Computed values

disodium trititanate (space group #11); r²SCAN; average volume per atom: 12.1 Å3/atom; vs experiment: volume 12.16 Å³/atom (diffraction)
lithium alanate (space group #14); r²SCAN; average volume per atom: 8.4 Å3/atom
YGa3N4 (space group Pmm2); r²SCAN; average volume per atom: 12.9 Å3/atom
Ni<sub>4</sub>Ti<sub>3</sub>Ge<sub>4</sub> (space group #71); PET-OMat-S (machine-learned potential); average volume per atom: 14.0 Å3/atom
ZrCdSi<sub>2</sub>O<sub>7</sub> (space group #5), -3% uniaxial strain parallel to [100]; MACE-MPA-0 (machine-learned potential); average volume per atom: 12.7 Å3/atom
PdOsLa<sub>2</sub> (space group #38); r2SCAN+D3(BJ); average volume per atom: 23.7 Å3/atom
lutetium vanadate (space group #63); r2SCAN+D3(BJ)-ATM; average volume per atom: 14.1 Å3/atom; vs experiment: LuVO4 (I41/amd): volume 12.80 Å³/atom (298 K, diffraction)
Rh<sub>6</sub>NbTi<sub>5</sub> (space group #71); r²SCAN; average volume per atom: 14.8 Å3/atom